Computed values

| formula | symmetry | system | functional | remark | result | lab value |
|---|---|---|---|---|---|---|
| delafossite CuAlO2 | R-3m | - | r²SCAN | - | electron Fröhlich parameter αe 0.930; Eb (electron polaron) 78 meV; m*_pol (electron) 0.89 m0; hole Fröhlich coupling constant 2.08; hole-polaron binding energy Eb 182 meV; mean longitudinal optical phonon energy 85 meV | - |
| gray As | R-3m | - | AM05 | - | G_iso 39.0 GPa; tensile modulus (isotropic) 93.7 GPa; Poisson coefficient ν in the isotropic approximation 0.200; elastic stiffness constant C11 145 GPa; elastic stiffness constant C12 42.3 GPa; elastic stiffness constant C13 27.2 GPa | Young's modulus 75.8 GPa, C11 123.6 GPa (295 K, quoted from Pace et al.), C12 30.3 GPa (trigonal, single crystal, 298 K), C13 64.3 GPa (trigonal, single crystal, 298 K) |
| Ge₂Pd₃Sc₂ | C2/m, no. 12 | - | r²SCAN | - | C44 63.6 GPa; C55 49.2 GPa; C66 51.6 GPa; C15 10.7 GPa; C25 20.8 GPa; C35 -10.3 GPa | - |
| Mo₃TaW | I4mm, no. 107 | Zr-on-W substitution, 1 out of 5 | MS0 | doubtful: it includes the strain energy of another functional's geometry | energy of substitution 0.10 eV | - |
| C₂₀H₁₄N₂ | P-1, no. 2 | - | r2SCAN+rVV10 | - | Bader partial charge averaged over C sites 0.06 e; Bader partial charge averaged over N sites -1.30 e | - |
| IrLi₄O₆Tc | C2, no. 5 | - | r2SCAN shifted to the HSE06 gap | - | static index of refraction (electronic only) 2.46; electronic dielectric constant 6.06; real part of the complex refractive index at 589 nm 2.82; long-wavelength birefringence 0.669; refractive-index anisotropy at 589 nm 1.270; E_onset (direct absorption, α = 1/μm) 1.95 eV | - |
| inverse perovskite InLu₃N | - | - | r²SCAN | - | real part of the dielectric function at 633 nm 10; absorptive part ε2 of the complex permittivity for 633 nm light 23 | - |
| CaMn₇O₁₂ | Im-3, no. 204 | - | r²SCAN | - | maximum atomic magnetic moment μ_max 3.37 μ_B; magnetization 1.58 T; magnitude of the spin polarisation of the Fermi-level density of states 100 %; energy by which FM order is favored over the best competing order 11 meV per magnetic atom | - |
| Li₂O(100) surface | P4₂/mnm, no. 136 | slab thickness = 10.7 Å | GGA-PBEsol | - | E_surf 0.90 J m-2 | - |
| Cl₂Ti | Fmm2, no. 42 | - | rVV10 | - | cell volume per atom 19.7 Å³/atom | - |
| CMoNTi | R3m, no. 160 | - | HSE | - | computed band-gap energy 0.00 eV | - |
| Al₄GeO₈ | C2/m, no. 12 | Ga-on-Ge substitution | r2SCAN with HSE06 band edges | further charges may be stable | (0/-) level relative to the valence band maximum 1.78 eV; (0/-) level's depth below the conduction band minimum 4.17 eV | - |
| YPt2In7 | I4/mmm | - | r²SCAN | - | formation energy from the elements -0.59 eV atom⁻¹ | - |
| Cs4PrDy2BiSeS7 | R3m | - | HSE | 4f levels left out | computed smallest direct band-gap energy Eg,dir 2.61 eV | - |
| Al₅Ni₂Pt₂Si₃ | Fmm2, no. 42 | - | GGA-PBEsol | - | DOS near EF (about ±0.4 eV) 0.325 states/eV per atom | - |
| AgCu₃F₁₂Na₄ | Im-3, no. 204 | - | r2SCAN+U | - | Bader partial charge averaged over Na sites 0.90 e; Bader partial charge averaged over Ag sites 0.85 e; Bader partial charge averaged over Cu sites 1.43 e; Bader partial charge averaged over F sites -0.73 e | - |